Calculated properties

Ba2YWO6 (space group R-3m) by r²SCAN+U -> volume 15 Å³/atom
double perovskite Sr2NiUO6 by HSE06 hybrid DFT -> sizes of the largest moments within atomic spheres (Ni) 1.71 μB
Na6Sn2S7 (space group C2/c) by r2SCAN meta-GGA -> bulk modulus 25 GPa
wurtzite GaN (space group P63mc), (10-10) surface, atoms: as cut, against: CdTe by r²SCAN+rVV10 -> surface semilocal ionisation energy 5.86 eV, surface semilocal electron affinity 3.54 eV [experiment: surface electron affinity 4.06 eV ((10-10) face, scanning tunnelling spectroscopy in vacuum); GaN (P63mc): surface ionisation energy 7.5 eV (p-type; sum of electron affinity and band gap)]
C13H14FeO5 (space group P-1) by r²SCAN+rVV10 -> electron mass (at 27° from the normal to the ac plane) 5.5 m_e, electron mass (at 4° from [111]) 8.9 m_e, electron mass (at 21° from the normal to the bc plane) 34 m_e
CsKSb (space group P63/mmc) by r2SCAN meta-GGA -> electronic permittivity by r2SCAN 7.03
ordered CuIn0.5Al0.5Te2 (space group I-4) by r²SCAN+rVV10 -> lattice thermal conductivity along a at 300 K by the Boltzmann equation in r2SCAN 8.49 W/(m K), lattice thermal conductivity along b at 300 K by the Boltzmann equation in r2SCAN 8.49 W/(m K), lattice thermal conductivity along c at 300 K by the Boltzmann equation in r2SCAN 7.85 W/(m K), free path beyond which half of the heat is carried at 300 K by the Boltzmann equation in r2SCAN 179.0 nm, mean lattice thermal conductivity with one isotope of each element at 300 K by the Boltzmann equation in r2SCAN 8.40 W/(m K), share of the heat-carrying phonons' scattering that is by four-phonon collisions at 300 K by the Boltzmann equation in r2SCAN 17.0 %
orthorhombic lanthanum titanium trioxide by r²SCAN+U -> distance to the next valence band of its spin 0.05 eV
Cd3Se2S (space group Cc), S on Cd's site, site 4a at 0.02 0.42 0.01, in the growth that favours it most by r²SCAN+rVV10 with HSE06 band edges -> formation energy with Fermi level at valence band top (charge +2) 1.72 eV, formation energy with Fermi level at valence band top (charge +1) 1.80 eV, formation energy with Fermi level at valence band top (charge 0) 2.21 eV, formation energy with Fermi level at valence band top (charge -1) 3.51 eV, formation energy with Fermi level at valence band top (charge -2) 5.12 eV
Sc3InS(100) slab (space group Pnma), terminated by Sc over In by r2SCAN meta-GGA -> surface energy 1.4 J/m2
Ca2Ni4InSb3 (space group P-4m2) by r2SCAN meta-GGA -> states at the Fermi level per eV per atom of its element (Ca 3d) 0.36, states at the Fermi level per eV per atom of its element (Ni 3d) 0.63, states at the Fermi level per eV per atom of its element (In 5s) 0.058, states at the Fermi level per eV per atom of its element (In 5p) 0.38, states at the Fermi level per eV per atom of its element (Sb 5s) 0.032, states at the Fermi level per eV per atom of its element (Sb 5p) 0.42
La2GaSn2 (space group C2/m) by r2SCAN meta-GGA -> volume 29 Å³/atom
Nb2Ni4Zn3 (space group P-3m1) by r2SCAN meta-GGA -> volume 13 Å³/atom
rock-salt tantalum monocarbide by rVV10 -> isotropic shear modulus 207 GPa, isotropic Young's modulus 509 GPa, isotropic Poisson's ratio 0.229, elastic constant C11 692 GPa, elastic constant C12 124 GPa, elastic constant C13 124 GPa [experiment: shear modulus 220 GPa (B1, 300 K), Young's modulus 560 GPa, Poisson's ratio 0.24 (298 K), C11 550 GPa (B1, single crystal, neutron data), C12 150 GPa (B1, single crystal, neutron data)]
Cs3Ag2ZnF9 (space group P4/mmm) by HSE06 hybrid DFT -> calculated band gap 0.0 eV
Ir (111) in contact with BiOCl (001) by r²SCAN+rVV10 (remark: this method failed a lab check: a work of adhesion's change between two substrates) -> work of separation 0.44 J/m², work of adhesion (at most twice the metal's surface energy) 0.44 J/m², contact angle 148 degrees
CaRh2B2N (space group I4/mmm) by r2SCAN meta-GGA -> field gradient Vzz (Ca) -1.96 ×10²¹ V/m², field gradient's asymmetry (Ca) 0.00, quadrupole coupling size (Ca) 1.93 MHz, highest NQR line (Ca) 0.414 MHz, field gradient Vzz (Rh) 11.4 ×10²¹ V/m², field gradient's asymmetry (Rh) 0.00
In2Ga4AlP7 (space group Imm2), +2% uniaxial deformation along [100], cell otherwise fixed by HISS -> calculated band gap 2.2 eV
ZnC4N2H4I2 (space group P21/m) by r²SCAN + SOC -> undoped Seebeck coefficient (best conducting, 900 K) -1062 μV/K, undoped Seebeck coefficient (second, 900 K) 714 μV/K
K2Mn(SeO4)2·2H2O (space group P-1) by r²SCAN+U -> elastic constant (C45) 2.4 GPa, elastic constant (C46) 1.9 GPa, elastic constant (C56) 5.6 GPa
ordered Ga0.5Al1.5O3 (space group P-1), O_i by HSE06 hybrid DFT (remark: further charges may be stable) -> transition level above valence band (0/-1) 3.23 eV, transition level below conduction band (0/-1) 2.57 eV, transition level above valence band (-1/-2) 3.39 eV, transition level below conduction band (-1/-2) 2.42 eV
ScAgGe(11-20) slab (space group P-6m2), film 4.3 angstroms in thickness by DFT (PBEsol) -> work function 4.2 eV
C6H16Br4N2Pb (space group P21/c) by r²SCAN+rVV10 -> electron mass within layers 0.34 m_e, electron density of states mass 1.1 m_e, effective density of conduction states at 300 K 2.7e+19 per cm³, distance to the next conduction band 0.31 eV, hole mass 0.64 m_e, hole mass within layers 0.43 m_e
MnWO4 (space group C2/c) by r²SCAN+U -> mean Bader basin volume (Mn) 10.7 Å³, mean Bader basin volume (W) 8.9 Å³, mean Bader basin volume (O) 12.9 Å³